Simulation summary

r²SCAN+rVV10 predicts that Sr6Bi3O [Cmc21] has a density of states at the Fermi level of 0.40 per eV per atom. r²SCAN+rVV10 shifted to the HSE06 gap predicts that Cu3K3Se8Ta2 [C2/c] has a direct optical absorption onset E_onset at 1 μm⁻¹ of 2.91 eV, a calculated E_onset − Eg of 0.20 eV, a direct optical absorption onset E_onset at 10 μm⁻¹ of 3.05 eV, an α_direct at λ = 589 nm of 0.00 per μm and an ideal solar cell efficiency for a 0.5 μm thick absorber with direct absorption only of 5.5 %. r2SCAN meta-GGA gives YVOSe2 [C2/m] (at 300 K) a phonon frequency at which cumulative κ_lat reaches 50% of the total of 59 cm^-1 and a phonon frequency at which cumulative κ_lat reaches 90% of the total of 152 cm^-1. r2SCAN meta-GGA predicts that Cu3Nb2O8 [P-1] has a net magnetization of 0.00 Bohr magnetons per atom. r2SCAN meta-GGA predicts that Co2Ta2Zn [P4/mbm] (remark: The state that began with all its spins parallel has moments of quite other sizes, and lies 27 meV per spin above this order in r2SCAN, which is far less than in the model. So its spins don't follow the model, and none of these values can be relied on) has a TN of 205 K and a MFA critical temperature Tc of 298 K. r²SCAN's bands fitted to HSE06's (with spin-orbit coupling) gives AsBi3Te6 [R3m] a band gap used in the calculation (HSE06 with spin-orbit coupling) of 0.07 eV. HSE06 hybrid DFT predicts that the Mg_Ho defect in Ho3PrS6 [P21/m] (site 2e at 0.16 0.25 0.59) (remark: 4f levels left out) has a charge-state transition level (1+/1-) referenced to the VBM of 0.29 eV and a charge-state transition level (1+/1-) under the CBM of 1.50 eV. HSE06+BSE predicts that Ba3O9Sc4 [R-3] (-2% biaxial strain in the (0001) plane) (remark: doubtful: the cell's symmetry or starting geometry may have kept it from a lower structure) has a lowest direct exciton binding energy of 0.571 eV. r²SCAN with HSE06 band edges gives the O_i defect in Bi2O11Te4 [P21/c] (remark: further charges may be stable) a ZPL for capture of a valence-band hole (initial charge state -1) of 2.08 eV and a dFC (hole capture, initial charge state -1) of 1.58 eV. HSE06 hybrid DFT predicts that the Vac_Se^{0} defect in Se4SiZn2 [I-42m] has a net magnetic moment of the vacancy supercell relative to the pristine supercell of 0.00 μB. r2SCAN meta-GGA gives AgCrTeF2 [P4/mmm] a d ln M/d ln V of 0.33 and a bulk modulus (K) of 61.6 GPa. r2SCAN meta-GGA predicts that ScAlO3 perovskite [Pnma] has a bulk elastic modulus of 229 GPa. As measured, ScAlO3 (Pnma) has a bulk modulus of 218 GPa (isothermal equation of state from diffraction to 5.2 GPa). r²SCAN+rVV10 gives Li2S3Si [Cmc21] a highest AO figure of merit for longitudinal acoustic waves of 4.32 10⁻¹⁵ s³/kg, a highest value of the Brillouin figure n⁷p²/(ρv) of 319.4 10⁻⁹ m² s/kg, a pressure dependence of the mean index of refraction d⟨n⟩/dP of 12.84 10⁻³ per GPa and a maximum stress-optic constant C of 6.40 per TPa. r²SCAN+rVV10 shifted to the HSE06 gap predicts that C12H17NO4 [P-1] has a direct optical absorption onset E_onset at 1 μm⁻¹ of 3.32 eV, a calculated E_onset − Eg of 0.01 eV, a direct optical absorption onset E_onset at 10 μm⁻¹ of 3.35 eV, an α_direct at λ = 589 nm of 0.00 per μm and an ideal solar cell efficiency for a 0.5 μm thick absorber with direct absorption only of 2.1 %. HSE06 hybrid DFT gives CaF11Pa2 [Ibam] a calculated lowest direct bandgap of 0.17 eV. r2SCAN meta-GGA predicts that AlCoIrV [F-43m] has an atomic volume of 12.9 Å3/atom. r2SCAN meta-GGA predicts that AuCuGa2Se4 [I-42m] has a Cu 3d projected DOS at the Fermi level (states/eV per Cu atom) of 0.010, an Au 5d projected DOS at the Fermi level (states/eV per Au atom) of 0.005, a Ga 4s projected DOS at the Fermi level (states/eV per Ga atom) of 0.00, a Ga 4p projected DOS at the Fermi level (states/eV per Ga atom) of 0.00 and a Se 4p projected DOS at the Fermi level (states/eV per Se atom) of 0.006. r²SCAN+U+rVV10 gives Be2Cl8MnRb [P-1] a hole mass along an axis tilted 17° from [01−1] of 1.2 m_0, a hole mass along an axis tilted 12° from [111] of 3.0 m_0 and an effective mass of holes at 30° to the bc-plane normal of 5.5 m_0. r2SCAN meta-GGA predicts that BaMgO6SnW [R3m] has an atomic volume of 13.4 Å3/atom. AMSET (on r²SCAN's bands) predicts that As4Ge2MgZn [C2] has a μe in the photodiode of 5153.6 cm² V⁻¹ s⁻¹ and a photodiode hole mobility μh of 516.2 cm² V⁻¹ s⁻¹. HSE06 with spin–orbit coupling predicts that GeIr2Se5 [P2/m] has a thermoelectric power of the undoped crystal along its lowest-resistivity direction at 900 K of -347 μV K⁻¹, a S (undoped, second-best conducting axis, 900 K) of -358 μV K⁻¹ and a Seebeck coefficient α without doping (third most conductive axis, T = 900 K) of 714 μV K⁻¹. r²SCAN+rVV10 gives a chemically disordered alloy of ZnSnSb0.75P1.25 [I-42d] a mixing enthalpy of 40.1 meV atom⁻¹, an interaction parameter Ω of 0.342 eV per shared site, a ρ_calc of 5.15 g cm⁻³ and a relative volume of mixing ΔV_mix/V_Vegard of -0.2 %. r²SCAN with HSE06 band edges gives the Ni_Hf defect in OI-HfO2 (remark: further charges may be stable) a number of unpaired electrons in the -4 charge state of 0.00. r2SCAN meta-GGA predicts that Ag2MgSrZn2 [P-3m1] has an unscreened intraband plasma energy of 6.08 eV, an unscreened plasma energy (minimum over polarisation directions) of 3.95 eV, a position of the lowest plasmon resonance of 8.70 eV, a −ε1/ε2 at 633 nm of 1.2, a solar absorptivity of the opaque material of 28 % and a visible transmittance T_vis at a film thickness of 10 nm of 37 %.